r²SCAN+rVV10 predicts that Bi2Pd3Te2 (C2/m, #12) has a heat of formation of -0.32 eV atom⁻¹.

r2SCAN gives Al2Pt5U (I4/mmm, #139) a heat of formation of -1.00 eV atom⁻¹.

r²SCAN-L gives AlCsC2O6 (R-3, #148) a heat of formation of -2.01 eV atom⁻¹.

LAK gives tetragonal BaTiO3 (P4mm) a heat of formation of -3.40 eV atom⁻¹. As measured, it has a formation enthalpy of -1660 kJ/mol (298 K, Barin's thermochemical tables).

HSE06 predicts that Co2LaMgP2 (P-3m1, #164) has a heat of formation of -0.64 eV atom⁻¹.

r²SCAN+U gives hollandite Cr4KO8 a heat of formation of -2.19 eV atom⁻¹.

PBEsol gives Cu3Al2Co2 (I4mm, #107) a heat of formation of -0.17 eV atom⁻¹.

r2SCAN gives Ac2CuO4 (I4/mmm) a heat of formation of -2.79 eV atom⁻¹.